First-principles data

CuIn5Te8 (#111)
functional: HSE06
calculated energy band gap: 1.09 eV
lab value: CuIn5Te8 (alloy, I-42m): band gap 0.94 eV (UV-vis absorption)

RbLiHg2F8 (#2)
functional: HSE06
calculated energy band gap: 2.22 eV

NaLi2BiBr6 (R3)
functional: HSE06
calculated energy band gap: 4.15 eV

BiFeO3 (#167)
functional: PBEsol
calculated energy band gap: 0.00 eV

Nb3VCrN5 (#160)
functional: HISS
calculated energy band gap: 0.00 eV

ordered Sc0.75Al0.25N (#221), under 4 GPa
functional: HSE06
calculated energy band gap: 1.42 eV

GaBr2I (#12), under 2 GPa
functional: B3LYP
calculated energy band gap: 4.00 eV

Fr2Ga2As2O (#12)
functional: r2SCAN+rVV10
calculated energy band gap: 1.19 eV

half-Heusler HfNiSn
functional: r2SCAN
calculated energy band gap: 0.50 eV
lab value: band gap 0.49 eV (roughly, above 200 K, from the activation of conduction, on a single crystal)

KAuBrCl2 (#12)
functional: HSE06
calculated energy band gap: 1.61 eV

Ba2SrBi2 (#36)
functional: HSE06
calculated energy band gap: 1.26 eV

Na2HoYS4 (#10)
functional: HSE06
remark: 4f levels left out
calculated energy band gap: 3.24 eV

LaHf2N3 (#164)
functional: r2SCAN
calculated energy band gap: 0.00 eV

BaRuPb2O6 (R-3)
functional: HISS
calculated energy band gap: 0.00 eV

ErSeI (Pmmn)
functional: r2SCAN+rVV10
remark: 4f levels left out
calculated energy band gap: 2.52 eV

TlAcI (#164)
functional: HSE06
calculated energy band gap: 0.60 eV